Calculated properties

DFT (r2SCAN) predicts that monoclinic AmB2F10H (P21/m) has a net magnetic moment μ of 0.43 μB per atom.
r2SCAN+D3(BJ)-ATM gives orthorhombic Mo2O8Zr (uniaxially strained by +2% along [010]) (remark: without LO-TO splitting) a highest-frequency Γ mode without LO–TO splitting of 1016 cm^-1.
DFT (r2SCAN) predicts that tetragonal AlMn2V (P4/mmm) has a bulk modulus B0 of 108 GPa.
DFT-PBEsol predicts that tetragonal GeO3Ti (P4mm) (in the unit cell of GeZrO3) has a photon energy at which the absorption coefficient reaches 10 μm⁻¹ of 2.749 eV, a R(589 nm) of 22.61 %, a refractive index at a wavelength of 589 nm of 2.813, an extinction coefficient k at 589 nm of 0.000, a refractive index at a wavelength of 193 nm of 2.341 and an extinction coefficient k at 193 nm of 2.383.
DFT (r2SCAN) predicts that SrGeO3 (Pm-3m) has a theoretical Eg^dir of 1.710 eV. Measurements on it find a smallest direct gap of 3.5 eV (cubic perovskite).
r2SCAN+rVV10 predicts that monoclinic CrGeI4 (P2/m) has an average volume per atom of 34.1 Å³ per atom.
DFT (r2SCAN) predicts that Ag3SbS4 (Pmn21) has a vib. free energy (50 K) of 27 meV/atom, a vib. free energy (100 K) of 20 meV/atom, a vib. free energy (200 K) of -6 meV/atom, a vib. free energy (298 K) of -43 meV/atom, a vib. free energy (600 K) of -199 meV/atom and a vib. free energy (1000 K) of -466 meV/atom.
DFT (r2SCAN) predicts that trigonal As2CuLuZn (P3m1) has a theoretical density of 7.98 g/cm³, an energy relative to competing phases of 22 meV/atom and a cohesion energy of 3.82 eV per atom.
hybrid DFT (HSE06) gives tetragonal Bi2LuY (P4/mmm) (in the unit cell of YUBi2) a D(E) averaged from about 0.2 eV below to about 0.2 eV above EF of 0.078 states/eV per atom.
DFT-PBEsol predicts that monoclinic AlIn3P2Sb2 (Cm) has a bulk modulus B0 of 56 GPa.
MACE-MPA-0 (machine-learned potential) gives monoclinic AsGa2In2P2Sb (P2) ((100) in-plane biaxial strain of -2%) an energy relative to the unstrained structure of 4.912 meV/atom and a half-trace of the in-plane stress tensor (compression negative) of -1.502 GPa.
DFT (r2SCAN) predicts that tetragonal CaIrMnP2 (I-4m2) has a highest spin moment in any atom-centred sphere of 3.24 μB.